Calculations on CrAgO3F (C2/m) with r²SCAN+rVV10 yield a ΔE_f of -1.57 eV per atom.
With HSE06 + spin-orbit coupling, we obtain for electrons in ThGeTe (I4/mmm) a thermopower S with 1e+21 carriers/cm³ at room temperature of -38 μV K⁻¹.
Calculations on RuSe2 (Pa-3) with DFT (r2SCAN) yield a modulus of elasticity in shear of 103 GPa, a Young's modulus of elasticity of 252 GPa, a ν of 0.22, a volumetric mass density of 8.08 g/cm³, an incompressibility K of 149 GPa and an A_U of 0.30. When it is measured, the density is 8.25 g/cm³ (pyrite).
Calculations on the Sn0.125Ge0.875–Ge0.84375Si0.15625 heterointerface (substrate: Ge(001)) with HSE06 + spin-orbit coupling yield an E_v(Sn0.125Ge0.875) - E_v(Ge0.84375Si0.15625) of 0.352 eV and a calculated bandgap of Ge0.84375Si0.15625 of 0.844 eV.
With DFT (r2SCAN), we obtain for Ca2Mg3In (R-3m) a modulus of the magnesium nuclear quadrupole coupling e²Qq/h of 1.51 MHz, a frequency of the uppermost Mg NQR line of 0.447 MHz, an electric field gradient (EFG) V_zz at indium nuclei of 3.38 ×10²¹ V/m², an electric field gradient asymmetry η at the indium nucleus of 0.00, a modulus of the indium nuclear quadrupole coupling e²Qq/h of 63.0 MHz and a frequency of the uppermost In NQR line of 10.5 MHz.
With DFT (r2SCAN), we obtain for Ir7Ca4Sb6 (Im-3m) a T_c (μ* = 0.10) of 0.52 K and a T_c (μ* = 0.16) of 0.00 K.
With LAK, we obtain for orthorhombic perovskite FeSmO3 an average volume per atom of 12.0 Å³ per atom. Experiment gives it a volume of 11.64 Å³/atom (296 K, diffraction).
Calculations on O vacancy in BaGeTeO6 (P312) (in the growth that favours it most) with r²SCAN with HSE06 band edges (remark: further charges may be stable) yield a defect formation energy at the valence band maximum (q = +2) of -3.19 eV, a defect formation energy at the valence band maximum (q = +1) of -0.89 eV and a defect formation energy at the valence band maximum (q = 0) of 1.51 eV.
Calculations on Ni9Pt2Co (P-3m1) (-1% equibiaxial strain in (0001)) with DFT (r2SCAN) yield an average volume per atom of 11.4 Å³ per atom.
With DFT (r2SCAN), we obtain for the (001) surface of La2Pd4GaSi3 (P-4m2) (ending in half a plane of La over Si) an electron work function of 2.01 eV.
With DFT (r2SCAN), we obtain for TaTi (P21/m) a number of electrons in occupied 3d states per Ti atom of 2.9, a DOS-weighted average of E − E_F over occupied Ti 3d states of -1.28 eV, a number of electrons in occupied 5d states per Ta atom of 4.1 and a DOS-weighted average of E − E_F over occupied Ta 5d states of -1.70 eV.
With DFT (r2SCAN), we obtain for the (10-1) surface plane of ordered ZnSiSb0.5As1.5 (C2) a surface formation energy of 0.75 J/m2.